| crystal | symmetry | case | method | remark | result | experiment |
|---|---|---|---|---|---|---|
| CuScO2(11-22) on top of CuInS2(101) | - | - | r²SCAN+rVV10 with HSE06 band edges | - | valence-band offset (CuScO2 minus CuInS2) -0.611 eV; conduction-band offset (CuScO2 minus CuInS2) 1.85 eV | - |
| AuAlS2 | C2/c | +0.75% biaxial strain in the (001) plane | GGA-PBEsol | doubtful | static εr 13.1 | - |
| BaCe2CoN4 | Cmcm | - | HSE | - | calculated Eg^dir 1.52 eV | - |
| Zr3Fe2Co | P4/mmm | - | r²SCAN | - | real part of the dielectric function at 633 nm 5.6; ε2 at 633 nm 23 | - |
| KAlS2 | I-42d | - | HSE | - | calculated direct gap Eg,dir 4.823 eV | - |
| LiAmCl4 | I41/a | - | r²SCAN | - | magnitude of CQ(Cl) 12.0 MHz; highest Cl NQR frequency 6.15 MHz | - |
| Rb2NiBr6 | Fm-3m | - | r²SCAN+U+rVV10 | - | magnetic moment at the Ni site 1.06 μ_B; magnetic moment at the Br site -0.12 μ_B | - |
| C14 FeBe2 | P63/mmc | - | r²SCAN | - | net magnetic moment μ 0.71 Bohr magnetons per atom | net moment 0.647 μB/atom (at 5 K, by magnetisation measurements) |